| Compound | Symmetry | Case | Method | Cell volume per atom [Å^3/atom] | experimental value |
|---|---|---|---|---|---|
| PrTi$_6$Sb$_7$O$_{24}$ | P1 | - | r2SCAN | 13 | - |
| TiGeO4 | I-4m2 | -1.2% biaxial strain in the (001) plane | rev-vdW-DF2 | 11 | - |
| Ni<sub>2</sub>RuFeV<sub>2</sub>Hf<sub>2</sub> | Pmm2 | 2/2 superlattice | PBEsol | 14 | - |
| Mg(HSeO3)2·4H2O | C2/c | - | r2SCAN+rVV10 | 10 | - |
| La$_2$AsN | P2/c | - | r2SCAN+rVV10 | 25 | - |
| GaGeSb | P$\bar{3}$m1 | - | r2SCAN+rVV10 | 27 | - |
| Ni(OH)2 | P-3m1 | - | r2SCAN+U+rVV10 | 8 | volume = 7.80 Å³/atom (293 K, diffraction) |
| KNa$_2$SbSe$_4$ | I$\bar{4}$2m | - | r2SCAN+rVV10 | 30 | - |
| Cd$_7$Se$_5$Te$_2$ | R3m | - | r2SCAN | 31 | - |
| Nb$_7$Sn | Fmmm | - | r2SCAN | 19 | - |
| AgCuTl$_2$Te$_4$ | I$\bar{4}$ | - | r2SCAN | 33 | - |
| MgAgAs-type TiPtGe | - | at 12 GPa | LDA | 16 | - |
| Sc3AlO | Pm-3m | - | r2SCAN+rVV10 | 17 | - |
| Sr4CaO5 | R-3m | - | r2SCAN | 16 | - |
| YCuGa | C2/m | - | r2SCAN | 19 | - |
| ordered LiCd$_{0.5}$Mg$_{0.5}$ | F$\bar{4}$3m | - | r2SCAN | 19 | - |
| HfZrSbAs | P63mc | - | mBEEF | 21 | - |
| ordered Sn$_{0.4}$Ge$_{0.6}$S$_{0.2}$Se$_{0.8}$ | R3m | - | MACE-MPA-0 (machine-learned potential) | 25 | - |
| Ru$_3$ZnSi$_2$ | P4/mmm | - | PET-MAD-S 1.6 (machine-learned potential) | 13 | - |
| Sr$_3$Al$_2$PuO$_9$ | P$\bar{3}$m1 | - | r2SCAN | 12 | - |
| NbWTe4 | Cm, No. 8 | - | rev-vdW-DF2 | 26 | - |
| YPdTl | P-62m | - | r2SCAN | 22 | volume = 21.67 Å³/atom (diffraction) |
| La$_2$Pt$_3$AgAl$_4$ | P$\bar{4}$m2 | - | r2SCAN | 20 | - |
| Ta$_6$PdC$_5$ | P6$_3$/mmc | - | r2SCAN | 12 | - |
| Eu$_2$Li$_2$Te$_2$HF | P$\bar{4}$m2 | 1 + 1 superlattice | PBEsol | 20 | - |
| Ca3Bi4 | Cmcm | - | r2SCAN+rVV10 | 32 | - |
| BiCdZnO$_2$(PO$_4$) | Pnma | - | r2SCAN | 13 | - |
| Ir4Al | I4/m | - | r2SCAN | 14 | - |
| MnTa$_2$O$_6$ | P4$_2$/mnm | - | HSE06 | 12 | MnTa2O6 (Pbcn): volume = 11.71 Å³/atom (diffraction) |
| ZrCrCo | Amm2 | - | r2SCAN | 15 | - |
| GdScO2 | R-3m | - | r2SCAN | 17 | - |
| WN | Cm | - | r2SCAN | 11 | WN (P-6m2): volume = 10.23 Å³/atom (diffraction) |